| crystal | space group | experiment | method | volume per atom [Å³/atom] |
|---|---|---|---|---|
| NiAs-type NiSe | - | volume = 15.51 Å³/atom (diffraction) | r2SCAN | 15.2 |
| TaC₂ | P6/mmm, #191 | - | PBE | 9.2 |